Simulation summary

Compound & Symmetry & Case & Theory & Remark & Result & measured \\
\hline
monoclinic Ba$_3$Zn$_2$As$_4$ & C2/m, monoclinic & - & PBEsol & without LO-TO splitting & maximum zone-center phonon frequency (no LO-TO splitting) 241 1/cm & - \\
monoclinic Hf$_2$ZrTiSe$_8$ & C2/m, monoclinic & two-dimensional crystal, 2-layer stack & r2SCAN+D3(BJ) & - & cleavage energy 0.42 J/m2 & - \\
Fe4AlSi3 & R3 & - & r2SCAN & - & maximum local magnetic moment 1.57 μB; magnetization 0.70 T; modulus of the electron spin polarization P(E$_F$) 69 %; energy of the lowest non-ferromagnetic order relative to the ferromagnetic state 30 meV per magnetic atom & - \\
trigonal Rh$_2$Co & P$\bar{3}$m1, trigonal & (10$\bar{1}$0)-oriented surface, thickness t = 4.6 Å & r2SCAN & - & density of electronic states g(E) within roughly 0.2 eV on either side of the Fermi level 1.086 states/eV per atom; near-E$_F$ spin polarization -20.54 %; maximum local spin moment 2.201 μB & - \\
rhombohedral Rb$_4$CdCl$_6$ & R$\bar{3}$c, rhombohedral & - & r2SCAN+rVV10 & - & EFG tensor eigenvalue V$_{zz}$ for Cd -0.052 ×10²¹ V/m²; Cd-site field-gradient asymmetry parameter 0.00; EFG tensor eigenvalue V$_{zz}$ for Cl 6.41 ×10²¹ V/m²; Cl-site field-gradient asymmetry parameter 0.18; absolute value of eQV_zz/h at the chlorine nucleus 12.7 MHz; highest NQR transition frequency for Cl 6.37 MHz & - \\
cubic SrI$_2$ & Fm$\bar{3}$m, cubic & - & the relaxation of a second structure type (r2SCAN) & - & calculated E$_g$^KS(rutile phase) − E$_g$^KS(initial phase) 0.69 eV; volumetric change ΔV/V on conversion to the rutile-type polymorph 13.7 % & - \\
ScNi2Al3 & P6/mmm & - & r2SCAN & - & C$_{11}$ 229 GPa; C$_{12}$ 79.5 GPa; C$_{13}$ 70.8 GPa; C$_{33}$ 273 GPa; C$_{44}$ 85.5 GPa & - \\
Tl3Pb2TaS6 & C2/m & - & r2SCAN+rVV10 shifted to the HSE06 gap & - & calculated offset of the absorption onset above the band gap 0.21 eV; direct-transition absorption onset at α = 10 × 10⁴ cm⁻¹ 2.09 eV; α at 589 nm (direct transitions only) 11 per μm; ideal solar cell efficiency η (thickness L = 0.5 μm, direct absorption) 24.9 % & - \\
Mg3Zn2O5 & R-3m & - & HSE06 & - & lowest zone-center optical phonon frequency (negative if imaginary) 94.55 1/cm & - \\
hexagonal GdZnAl & P6$_3$/mmc, hexagonal & - & r2SCAN & - & imaginary part of the interband dielectric function at 0.5 eV 9.5; imaginary part of the interband dielectric function at 0.75 eV 15; imaginary part of the interband dielectric function at 1 eV 22; imaginary part of the interband dielectric function at 1.25 eV 23; imaginary part of the interband dielectric function at 1.5 eV 21; imaginary part of the interband dielectric function at 2 eV 15 & - \\
tetragonal CoPd$_2$Pt$_9$ & P4/mmm, tetragonal & - & r2SCAN & - & total magnetic moment per atom 0.00 μB/atom & - \\
TiPt2Zn & P4/mmm & - & r2SCAN & - & volume per atom 14.9 Å3/atom & - \\
zinc-blende ZnS & - & He$_\text{i}$ diffusion, neutral & RPA+ on r2SCAN's orbitals & this method missed its lab check & ΔE$_m$ for three-dimensional migration 0.71 eV & - \\
monoclinic HfCl$_4$ & C2/c, monoclinic & - & r2SCAN+rVV10 & - & enthalpy of formation -2.17 eV/atom & HfCl4 (P2/c): formation enthalpy -991 kJ/mol \\
monoclinic HfSn$_2$F$_8$ & C2/m, monoclinic & - & r2SCAN+rVV10 & elastically unstable & density 5.15 g/cc & - \\
monoclinic Cd$_2$Zn$_2$TeSe$_3$ & C2, monoclinic & - & r2SCAN+SOC & - & σ/τ (undoped, 600 K) 3.7e-05 ×10¹⁸ per Ω m s; σ/τ (undoped, 900 K) 0.0032 ×10¹⁸ per Ω m s & - \\
tetragonal ScRh$_4$Al$_3$ & P4/mmm, tetragonal & - & r2SCAN & - & mean Bader atomic volume of scandium 9.0 Å3; mean Bader atomic volume of rhodium 21.3 Å3; mean Bader atomic volume of aluminum 5.9 Å3 & - \\
FrCl & Fm-3m & - & r2SCAN+rVV10 shifted to the HSE06 gap & - & long-wavelength refractive index 1.61; high-frequency dielectric constant 2.61; refractive index n (λ = 589 nm) 1.63; ν$_d$ 47; direct-transition absorption onset at α = 1 × 10⁴ cm⁻¹ 5.77 eV; calculated offset of the absorption onset above the band gap 0.25 eV & - \\
rhombohedral CaY$_2$ZrO$_6$ & R3, rhombohedral & under +4.5% shear between [0001] and [11$\bar{2}$0] & HSE06 & - & calculated direct gap E$_g$,dir 6.399 eV; energy difference ΔE with respect to the unstrained lattice 5.871 meV per atom; shearing stress (τ) 2.975 GPa & - \\
mohite (Cu$_2$SnS$_3$) & - & holes & r2SCAN+SOC & The undoped crystal's own electrons and holes change the coefficient by 10 μV/K or more up to 10¹⁹ per cm³ at 300 K, up to 10²⁰ at 600 K and up to 10²⁰ at 900 K, and the second set's often at heavier doping and lower temperature too. Those values, of which some even have their sign reversed, hang on the gap, and on giving electrons and holes the same relaxation time. r2SCAN usually makes a gap too narrow. HSE06 gives these bands a gap of 0.57 eV & maximum power factor divided by relaxation time at 300 K with a Seebeck coefficient magnitude of at least 100 μV/K 11 ×10¹⁰ W/(m K² s) & - \\
CH3O7PrS & P4_3 & - & r2SCAN+rVV10 & - & modulus of elasticity in shear 24.7 GPa; elastic modulus 62.9 GPa; Poisson's ratio 0.27; density 3.59 g/cc; bulk modulus 45.8 GPa; universal anisotropy factor A$_U$ 1.3 & - \\
hexagonal Sc$_6$IrSb$_2$ & P$\bar{6}$2m, hexagonal & (10$\bar{1}$0)-oriented surface, terminated by Sc over Sb & r2SCAN & - & local magnetic moment of the topmost Sc atoms 0.19 μB & - \\
orthorhombic Ni$_6$IrZn$_5$ & Immm, orthorhombic & - & r2SCAN & - & mean Bader atomic volume of nickel 11.5 Å3; mean Bader atomic volume of iridium 17.1 Å3; mean Bader atomic volume of zinc 11.0 Å3 & - \\
orthorhombic CsGeOF & Pna2$_1$, orthorhombic & - & HSEsol & - & enthalpy of formation -1.99 eV/atom & - \\
Li4MgPoO6 & C2 & - & r2SCAN & - & distance to the convex hull 0.0 meV per atom; cohesive energy per atom 4.17 eV/atom; density 5.08 g/cc; formation energy with SOC -1.845 eV/atom & - \\
trigonal YFe$_3$(BO$_3$)$_4$ & P3$_1$21, trigonal & - & r2SCAN+U & - & enthalpy of formation -2.50 eV/atom & - \\
cubic Mn$_3$Fe$_8$Si$_5$ & Pm$\bar{3}$m, cubic & neutral iron vacancy, iron chemical potential at its upper limit & r2SCAN & - & ΔE$_f$ 0.72 eV & - \\
SrTiP2O8 & C2/m & - & PBEsol & - & volume per atom 12.9 Å3/atom & SrTiP2O8 (C2/c): volume 12.90 Å³/atom (293 K, diffraction) \\
Ba4TeSI2 & P-1 & - & MACE-MPA-0 (machine-learned potential) & - & volume per atom 40.6 Å3/atom & - \\
trigonal Ir$_2$Ni & P$\bar{3}$m1, trigonal & - & PBEsol & - & volume per atom 13.0 Å3/atom & - \\
rhombohedral In$_3$GaO$_6$ & R$\bar{3}$, rhombohedral & - & Boltzmann equation in the hybrid HSE06 & - & relative coherence contribution to the lattice thermal conductivity at 300 K (BTE, HSE06) 6.00 %; ratio of maximum to minimum directional lattice thermal conductivity at 300 K from the Boltzmann transport equation with HSE06 1.18; LTC in the most thermally resistive direction at 300 K from the phonon Boltzmann equation at the HSE06 level 9.80 W m-1 K-1; average frequency-normalised phonon broadening at 300 K at the HSE06 level 2.2 %; directionally averaged HSE06 κ$_L$ at 300 K 11.01 W m-1 K-1 & - \\
NiCo2Te6 & P-31m & - & r2SCAN+rVV10 & - & free-carrier plasma energy without interband screening 4.35 eV; minimum unscreened ħω_p over polarizations 3.30 eV; lowest bulk plasmon energy 18.73 eV; solar absorptance of an opaque sample 43 %; luminous transmittance of a 10 nm thick film 23 %; width of the hyperbolic frequency range 0.00 eV & - \\